Crystal	Symmetry	Case	Functional	Remark	Result	measured
BaSrLaAlO₅	Fmmm, No. 69	-	HSE06	-	computed direct gap Eg^dir 5.00 eV; crystallographic density Dx 5.84 g cm⁻³; decomposition energy ΔEd (compound minus competing phases) 8 meV per atom	-
δ-SrSiO₃	-	neutral vacancy on the strontium sublattice, site 2i at 0.41 0.77 0.35, Sr-rich	r2SCAN	-	ΔEf 10.6 eV	-
RbVN₂	Fd3̄m, No. 227	on the lattice of CsVN2	PBEsol	-	Poisson's ratio νH in the Hill approximation 0.338; isotropic aggregate VP 6.265 km s⁻¹; polycrystalline shear wave velocity 3.098 km s⁻¹; Debye temperature ΘD from the average sound velocity 396.6 K	-
Ca3TeSe2	Immm	-	r2SCAN+rVV10	-	electron effective mass me* along the b direction 0.35 m_e; electron m* (∥ a) 0.41 m_e; electron m* (∥ c) 0.43 m_e	-
Si	P6̄2m, No. 189	-	HSE06	-	computed E_gap 0.0 eV	Si (diamond cubic, Fd-3m): band gap = 1.12 eV (300 K, absorptance spectroscopy with Tauc analysis)
Ta₃Ga₂	P4/mbm, No. 127	(110) facet, terminated by a half layer of Ta₂Ga₂ over Ga	r2SCAN	-	E_surf 2.8 J m-2	-
Pm-3m FeCo(110) on Fd-3m Mg2GeO4(110)	-	-	r2SCAN+rVV10	-	minimum distance across the interface d_min 1.79 angstrom; interface dipole -0.748 eV	-
ZrNbAu₂Ge₄	P4mm, No. 99	-	r2SCAN	-	Au–Au nearest-neighbor distance 2.71 angstrom; Ge–Ge nearest-neighbor distance 2.71 angstrom; closest Au–Ge contact distance 2.75 angstrom; closest Nb–Ge contact distance 2.79 angstrom; closest Zr–Ge contact distance 2.80 angstrom	-
ZrWMoN₂	Cc, No. 9	-	PBEsol	-	Debye temperature ΘD from the average sound velocity 504.9 K	-
Tl₂HfO₃	P2₁/m, No. 11	scandium in an interstitial position	a hydrogen-like model (on r2SCAN+rVV10's band mass)	a hydrogen-like estimate	HSE06 donor charge transition level below the conduction band minimum 0.01 eV; deepest defect level from the nearest band edge (HSE06) 0.09 eV	-
Sn₀.₇Si₀.₂₁Ga₀.₀₉Ox glass	-	-	r2SCAN+rVV10	a learned potential made the glass	harmonic heat capacity at 100 K 0.171 J g⁻¹ K⁻¹; harmonic heat capacity at 150 K 0.256 J g⁻¹ K⁻¹; harmonic heat capacity at 200 K 0.324 J g⁻¹ K⁻¹; harmonic heat capacity at 250 K 0.376 J g⁻¹ K⁻¹; harmonic heat capacity at room temperature 0.417 J g⁻¹ K⁻¹; harmonic heat capacity at 400 K 0.471 J g⁻¹ K⁻¹	-
C28H30N4O14S2	P-1	-	r2SCAN+rVV10	-	E_f -0.4 eV per atom	-
ScCuGe	P6̄2m, No. 189	-	r2SCAN+SOC	The undoped crystal's own electrons and holes change the coefficient by 10 μV/K or more up to 10²¹ per cm³ at 300 K, up to 10²¹ at 600 K and up to 10²¹ at 900 K, and the second set's often at heavier doping and lower temperature too. Those values, of which some even have their sign reversed, hang on the overlap, and on giving electrons and holes the same relaxation time. r2SCAN can close a real gap. HSE06 gives these bands no gap	thermopower S (undoped, a direction, 300 K) -9 μV/K; thermopower S (undoped, a direction, 600 K) -5 μV/K; thermopower S (undoped, a direction, 900 K) 6 μV/K; thermoelectric power of the undoped crystal parallel to the c axis at room temperature -17 μV/K; thermoelectric power of the undoped crystal parallel to the c axis at 600 K -23 μV/K; thermoelectric power of the undoped crystal parallel to the c axis at 900 K -18 μV/K	-
MgMoO4	P-1	-	r2SCAN	without LO-TO splitting	ω_max(Γ) 976 cm⁻¹	-
Ca2Mg3Ga4	Cmce	-	r2SCAN	-	absorption cross section per unit volume of a small sphere in water from 400 to 700 nm 15 μm²/μm³; absorption cross section per unit volume of a small sphere in water from 700 to 1350 nm 3.5 μm²/μm³	-
TlGaSe2	I4/mcm	-	r2SCAN+rVV10	-	B0 35 GPa	-